Simulation summary

r2SCAN+rVV10 run on IrCoAl2 (Fm-3m) finished: formation energy = -0.79 eV/atom
r2SCAN shifted to the HSE06 gap run on BaY2Mo4O16 (C2/c) finished: onset of direct absorption at 1 per μm = 4.88 eV, calculated onset above band gap = 0.14 eV, onset of direct absorption at 10 per μm = 5.09 eV, direct absorption at 589 nm = 0.00 per μm, efficiency of an ideal solar cell 0.5 μm thick by direct absorption = 0.0 %
Boltzmann equation in PET-MAD, on a structure that the potential relaxed and DFT didn't run on ordered Ge0.5Si0.5 (R-3m), temperature: 300 finished: share of the lattice thermal conductivity that is tunnelling between modes at 300 K by the Boltzmann equation in a learned potential = 0.31 %, share of the heat-carrying phonons' scattering that is by four-phonon collisions at 300 K by the Boltzmann equation in a learned potential = 7.6 %, free path beyond which half of the heat is carried at 300 K by the Boltzmann equation in a learned potential = 167.8 nm, lattice thermal conductivity along a at 300 K by the Boltzmann equation in a learned potential = 49.66 W/(m K), lattice thermal conductivity along b at 300 K by the Boltzmann equation in a learned potential = 49.66 W/(m K), lattice thermal conductivity along c at 300 K by the Boltzmann equation in a learned potential = 23.82 W/(m K)
r2SCAN run on V6MnGa (Pm-3), (111) surface, ending in half a plane of Ga over 3 V finished: tensile surface stress averaged over directions = 1.6 N/m
r2SCAN with HSE06 band edges run on silica/Pd3Pt interface (remark: a learned potential made the glass; doubtful) finished: hole barrier = 4.44 eV
r2SCAN run on Ca3InP3 (Pnma), for T = 600 K finished: lattice thermal conductivity (a) = 0.94 W/(m K), lattice thermal conductivity (b) = 1.7 W/(m K), lattice thermal conductivity (c) = 1.0 W/(m K)
r2SCAN run on TaNb2O3 (P4/mmm) finished: resistivity at 300 K = 19.9 μΩ cm
r2SCAN run on AgPt2Se4 (Fd-3m) finished: field gradient Vzz (Ag) = 0.00 ×10²¹ V/m², field gradient Vzz (Se) = -5.72 ×10²¹ V/m², field gradient's asymmetry (Se) = 0.00
HSE06 run on KCaPuCl6 (P-31c) finished: calculated least direct gap = 3.71 eV
r2SCAN+rVV10 run on Sc2TeS2 (Immm) finished: isochoric specific heat at 298 K = 0.406 J/(g K)
r2SCAN run on SrBiO2F (P2_1/m) finished: mean Bader basin volume (Sr) = 17.5 Å³, mean Bader basin volume (Bi) = 25.4 Å³, mean Bader basin volume (O) = 16.4 Å³, mean Bader basin volume (F) = 18.5 Å³
r2SCAN+D3(BJ) run on C14H14N4O4 (P-1), +3% (001) biaxial strain finished: longest distance from N to its first shell of neighbours = 1.415 Å, strain normal to the (001) plane = -3.589 %
r2SCAN run on NaAcOSe (P4/nmm) finished: field gradient Vzz (O) = 0.22 ×10²¹ V/m², field gradient's asymmetry (O) = 0.00, quadrupole coupling size (O) = 0.138 MHz, highest NQR line (O) = 0.041 MHz, field gradient Vzz (Se) = 0.48 ×10²¹ V/m², field gradient's asymmetry (Se) = 0.00
r2SCAN run on Cu2ZrS3 (C2/m) finished: nearest neighbours (Cu–S) = 2.23 Å, nearest neighbours (Zr–S) = 2.46 Å
r2SCAN run on D019 Fe3Ge finished: magnetisation = 1.81 T, spin polarisation at Fermi level = -25 % [experiment: net moment 1.5 μB/atom (by magnetisation measurements)]
optB88-vdW run on Ni2CuSn (Fm-3m), uniaxial [110] strain of +3% finished: density of states within about 0.2 eV of the Fermi level = 0.597 states/eV per atom, mean Fermi velocity = 5.598 10⁵ m/s, energy relative to the unstrained cell = 1.736 meV/atom, uniaxial stress, positive in tension = 1.401 GPa